Computed values

Mg₄SnTe₄Se [Cm, no. 8]; vdW-DF2 (remark: doubtful: it includes the strain energy of another functional's geometry); Mg₄SnTe₅–Mg₄SnSe₅ mixing energy (Imm2 endmembers as reference) 4.786 meV/atom
NiTi₂Te₄ [C2/m, no. 12]; r2SCAN; Fermi-level DOS projected onto Ni 3d orbitals (per eV per Ni atom) 0.51; Fermi-level DOS projected onto Ti 3d orbitals (per eV per Ti atom) 0.99; Fermi-level DOS projected onto Te 5s orbitals (per eV per Te atom) 0.013; Fermi-level DOS projected onto Te 5p orbitals (per eV per Te atom) 0.16
AcNi₃Cu₂ [P6/mmm, no. 191]; r2SCAN; interband ε_2 at 0.5 eV 26; interband ε_2 at 0.75 eV 48; interband ε_2 at 1 eV 42; interband ε_2 at 1.25 eV 35; interband ε_2 at 1.5 eV 30; interband ε_2 at 2 eV 21
NbPd9Sn2 [P4/mmm]; r2SCAN (remark: metallic, and in good metals electrons carry most of the heat); Pugh's ratio B/G 2.59; compressional wave velocity 4.89 km/s; transverse sound velocity 2.47 km/s; average sound velocity 2.77 km/s; θ_Debye 328 K; minimum lattice thermal conductivity 0.87 W/mK
α-NaAlO₂; HSE06; theoretical E_g^dir 6.86 eV; theoretical E_g (with SOC) 6.86 eV
MgIr₃In₂ [P4/mmm, no. 123]; r2SCAN; shear modulus G 87.8 GPa; modulus of elasticity 228 GPa; Poisson's ratio ν 0.30; density 14.3 g/cm3; bulk modulus B 187 GPa; universal anisotropic index 0.37
DyPdGa [Pnma, no. 62]; r2SCAN; resistivity temperature coefficient α at 300 K 0.34 % per K; volume resistivity at 77 K 9.2 μΩ-cm; electrical resistivity ρ at 300 K of a 8 nm wire oriented along the most favourable of the three axes 49 μΩ-cm; current-weighted carrier mean free path ℓ (300 K) 3.9 nm; transport relaxation time τ_tr (Drude model, 300 K) 7.4 fs; electron thermal conductivity k_e at 300 K (WF law) 17 W/mK
LaY₂In₃Te₆ [C2/m, no. 12], calculated at 300 K; r2SCAN+rVV10; 50% quantile of the κ_L-weighted phonon frequency distribution for a 100 nm grain size 32 cm⁻¹; 90% quantile of the κ_L-weighted phonon frequency distribution for a 100 nm grain size 78 cm⁻¹
Pnma CsPbBr3(010) on Fd-3m Si(110), fit 2; r2SCAN+rVV10; interfacial work of separation 0.920 J m⁻²; shortest interfacial contact distance 2.25 angstrom; interface dipole 0.773 eV
Pb₅ZrTi₄O₁₅ [Cmm2, no. 35]; r2SCAN; single-crystal elastic constant C11 260 GPa; single-crystal elastic constant C12 66.0 GPa; single-crystal elastic constant C13 73.7 GPa; single-crystal elastic constant C22 262 GPa; single-crystal elastic constant C23 73.7 GPa; single-crystal elastic constant C33 57.9 GPa
TlBa₂PbO₆ [C2/m, no. 12]; r2SCAN+rVV10; average volume per atom 15.6 Å³ per atom
ZnCdO₂ [P4̄m2, no. 115]; WC (remark: doubtful: it includes the strain energy of another functional's geometry); ZnO–CdO mixing energy (F4̄3m endmembers as reference) 19.98 meV/atom
V₂CoNi₆ [Fmmm, no. 69]; r2SCAN; abs(C_Q) for Co 14.7 MHz; highest-frequency Co NQR line 3.13 MHz
YSc₃Pt₂ [Pmc2₁, no. 26]; r2SCAN; main component V_zz of the EFG tensor at Y 1.23 ×10²¹ V/m²
YHfRh [C2/m, no. 12]; r2SCAN; ρλ along the worst axis 36.0 ×10⁻¹⁶ Ω m²; current spin polarization 5 %
Hf₄Zr₂TiCrN₄ [Imm2, no. 44]; HISS; theoretical energy band gap 0.00 eV
Tl3CuZn2F9 [C2/m]; r2SCAN+U; average Bader charge of Tl 0.89 e; average Bader charge of Cu 1.44 e; average Bader charge of Zn 1.52 e; average Bader charge of F -0.79 e
CsTbZnSe₃ [Cmcm, no. 63], point defect Tb_Cs; r2SCAN+rVV10 with HSE06 band edges (remark: further charges may be stable); number of unpaired electrons outside 4f shells in charge state +2 0.00; number of unpaired electrons outside 4f shells in charge state 0 0.00; number of unpaired electrons outside 4f shells in charge state -1 1
MgPd₆Al₈ [R3̄, no. 148]; r2SCAN; ρλ along the worst axis 18.1 ×10⁻¹⁶ Ω m²
CaNi₄Al₈ [I4/mmm, no. 139]; r2SCAN; bulk elastic modulus 126 GPa
Ti2Nb2CN3 [P4mm], (110) surface, 8.7 Å film; PBEsol; E_vac − E_F 3.19 eV
Al₂SiTe [I4̄2d, no. 122]; derived from diffusion Monte Carlo on cohesion (with LDA's fixed nodes) and from the RPA on formation and cohesion (on r2SCAN's orbitals); RPA underestimation of the cohesive energy 0.18 eV atom⁻¹
CaTiPt₂Al [I4̄m2, no. 119]; r2SCAN; CIELAB lightness 76; CIE 1976 a* coordinate -2; CIELAB b* (+ yellow, − blue) 0.00; chroma (C*_ab) 2
Fe₁₄AlSi [P4/mmm, no. 123]; r2SCAN; free-carrier plasma frequency 4.58 eV; rms electron group velocity at E_F 4.19 ×10⁵ m/s; bulk resistivity × electron mean free path 12.5 ×10⁻¹⁶ Ω m²; ħω_p,min 4.37 eV; ω_p,max 4.96 eV; ρ_0λ along the best axis 10.5 ×10⁻¹⁶ Ω m²
InGaN₂ [I4̄2d, no. 122], point defect C_N; HSE06 (remark: further charges may be stable); ε(+3/0) − E_v 0.25 eV; E_c − ε(+3/0) 1.25 eV; ε(0/-1) − E_v 0.84 eV; E_c − ε(0/-1) 0.66 eV
AuNCO [Cmcm, no. 63]; r2SCAN+D3(BJ); average volume per atom 15.1 Å³ per atom
B1 CdS; SCAN0; theoretical energy band gap 2.13 eV [expt.: CdS (P63mc): band gap 2.42 eV]
weberite-type La₃TaO₇, p-type conduction; r2SCAN with spin–orbit coupling; (PF/τ)_max (300 K) 9.7 ×10¹⁰ W/(m K² s); (PF/τ)_max (600 K) 16 ×10¹⁰ W/(m K² s); (PF/τ)_max (900 K) 17 ×10¹⁰ W/(m K² s)
Co₃InSn₂ [P6/mmm, no. 191]; PBEsol (remark: the magnetic order is undecided); magnetization M 0.14 μ_B/atom
Sc₄NiPt₂ [R3̄m, no. 166]; r2SCAN; average volume per atom 19.0 Å³ per atom
Li2CoSn5 [C2], double counting: fixed, bands: pbesol, kelvin: 600; PBEsol+DMFT at 600 K with a fixed double counting; DMFT magnetic-ion character of the band-edge states (lesser of the two edge values, 0 if there is no gap or a broad band defines it) 0.00 %
MgRh₂PdC [P4/mmm, no. 123]; r2SCAN; ρλ along the worst axis 49.0 ×10⁻¹⁶ Ω m²